Calculated properties

Q: What does r2SCAN+rVV10 give for Ca3GaP [Pnma]?
A: The unscreened Drude ħω_p is 2.72 eV, the smallest principal Drude plasma energy ħω_p is 0.59 eV, the lowest volume plasmon energy Ep is 1.40 eV, the photon-energy span of the clear window above the plasmon is 0.00 eV, the total solar absorptance of an opaque surface is 56 % and the VLT (10 nm film) is 48 %.

Q: What does PET-OMat-S (machine-learned potential) give for molybdenum tantalum vanadium carbide (MoTa2V3C3) [P3m1, no. 156]?
A: The incompressibility is 228 GPa.

Task: estimate the DFT (r2SCAN) result for LiSr2Be(B2O5)(BO3) [P21/c, no. 14] (at T = 300 K).
Answer: heat-carrier mean free path (median) 9.5 nm and thermal-conductivity-weighted median phonon group velocity 2.9 km s⁻¹

Task: estimate the DFT (r2SCAN) result for a (0001)-oriented surface of hafnium tantalum carbide (Hf3TaC4) [R-3m, no. 166] (outermost layer half a layer of Ta, subsurface C).
Answer: mean of the two principal surface stresses (tension positive) -2.5 N/m

Q: What does r2SCAN+rVV10 shifted to the HSE06 gap give for C3H9Br2N [P21/c]?
A: The direct-transition absorption onset at α = 1 × 10⁴ cm⁻¹ is 5.78 eV, the calculated absorption onset relative to the band gap is 0.06 eV, the direct-transition absorption onset at α = 10 × 10⁴ cm⁻¹ is 5.86 eV, the α_dir(589 nm) is 0.00 per μm and the ideal solar cell efficiency for a 0.5 μm thick absorber with direct absorption only is 0.0 %.

Q: What does r2SCAN+rVV10 give for Rb3As9P2 [Pbcn, no. 60]?
A: The ρ_calc is 3.74 g/cm3, the energy above the convex hull of competing phases is 24 meV/atom and the cohesion energy is 2.97 eV per atom.

Q: What does r2SCAN+rVV10 shifted to the HSE06 gap give for C10H9ClN2O4 [P21]?
A: The n∞ is 1.76, the high-frequency dielectric constant is 3.11, the refractive index n (λ = 589 nm) is 1.82, the birefringence in the long-wavelength limit is 0.304, the Δn(589 nm) is 0.370 and the Abbe coefficient is 18.

Task: estimate the r2SCAN+rVV10 result for hexagonal ZnO(10-10) covered by hexagonal Li3P(10-11).
Answer: work per unit area to separate the interface into two free surfaces 1.53 J/m^2, minimum interfacial distance 1.86 Å and interfacial dipole -1.68 eV

Task: estimate the DFT (r2SCAN) result for RhIr [P4/mmm].
Answer: electronic DOS at the Fermi energy 1.06 per eV per atom

Task: estimate the r2SCAN+rVV10 result for LaIrI [P-3m1].
Answer: (ρλ)_max (worst transport axis) 335 ×10⁻¹⁶ Ω m²

Q: What does DFT (r2SCAN) give for ZrVW intermetallic [Imma, no. 74]?
A: The incompressibility is 176 GPa.

Task: estimate the r2SCAN+U result for cesium potassium neptunium chloride (CsKNpCl6) [P-31c, no. 163].
Answer: abs(CQ) for K 2.14 MHz, max. NQR freq. (K) 1.07 MHz, electric field gradient Vzz at Cl 5.39 ×10²¹ V/m², asymmetry parameter η of the Cl EFG tensor 0.36, abs(CQ) for Cl 10.6 MHz and max. NQR freq. (Cl) 5.43 MHz

Q: What does DFT (r2SCAN) give for sodium aluminum boride (NaAlB14) [Imma, no. 74]?
A: The calculated bandgap energy is 1.8 eV.

Task: estimate the r2SCAN+U result for silver nickel iron fluoride (AgNiFeF6) [P-31c, no. 163] (remark: without LO-TO splitting).
Answer: ω_max(Γ) 520 1/cm

Task: estimate the DFT (r2SCAN) result for Ag2CdSnBr6 [R3] (on the lattice of Na2CdSnBr6) (remark: without LO-TO splitting).
Answer: ω_max(Γ) 144 1/cm

Task: estimate the DFT (r2SCAN) result for tantalum phosphide (TaP) [I41md, no. 109].
Answer: calculated SOC-corrected band gap 0.00 eV
In experiments on it, the band gap is 0 eV (metallic, no gap).